Within HSE06+D3(BJ), AsOBr in P4/nmm, #129 (in the SbOBr lattice) is found to have a calculated smallest valence-to-conduction band gap at the same k-point of 1.890 eV.
Within r2SCAN+SOC, NaLi2BiBr6 in R-3, #148 (+0.75% biaxial strain parallel to (0001)) is found to have a calculated smallest valence-to-conduction band gap at the same k-point of 2.866 eV.
Within DFT-r2SCAN, Cd2Pb2SSe2Te in Amm2 is found to have a calculated smallest valence-to-conduction band gap at the same k-point of 1.262 eV.
C6H10N2O4 in Ibam, #72 (at 4 GPa) was studied in r2SCAN+D3(BJ), where its calculated smallest valence-to-conduction band gap at the same k-point equals 1.648 eV.
Within optB88-vdW, sodium hydride in P63/mmc, #194 is found to have a calculated smallest valence-to-conduction band gap at the same k-point of 4.274 eV.
Within DFT-PBEsol, orthorhombic SZO in Pnma, #62 (+3% biaxial strain parallel to (100)) is found to have a calculated smallest valence-to-conduction band gap at the same k-point of 3.392 eV.
Within DFT-HSE06, MgO2 in Pa-3 is found to have a calculated smallest valence-to-conduction band gap at the same k-point of 6.689 eV. When MgO2 (Pa-3) is measured, the optical gap is 4.41 eV (nanostructure, UV-Vis absorption).
In5P4As in R3m, #160 was studied in AM05, where its calculated smallest valence-to-conduction band gap at the same k-point equals 0.298 eV.